Computed values

Compound  Symmetry  Case  Theory  Volume [Å³/atom]  expt.
tetragonal MnCrV₄  P4/mmm  -  HSEsol  11.8  -
cubic TiS2  Fd-3m  -  GFN1-xTB (tight binding)  18.8  TiS2 (C2/m): volume = 39.12 Å³/atom (diffraction)
D019 Mg₀.₇₅Cd₀.₂₅  -  -  r²SCAN+D3  20.8  -
RhSe6Cl3  R-3c  -  r²SCAN+rVV10  23.5  -
hexagonal Be₃SrO₄  P6₃22  -  r2SCAN  10.2  Be3SrO4 (P-62c): volume = 10.21 Å³/atom (diffraction)
tetragonal Ga₂La₃  P4/mbm  -  r2SCAN  29.9  -
orthorhombic Co₆Dy₃Ge₅  Immm  -  r2SCAN  15.7  -
trigonal PtNiO₄  P3̄m1  3 + 3 superlattice  r²SCAN+rVV10  10.6  -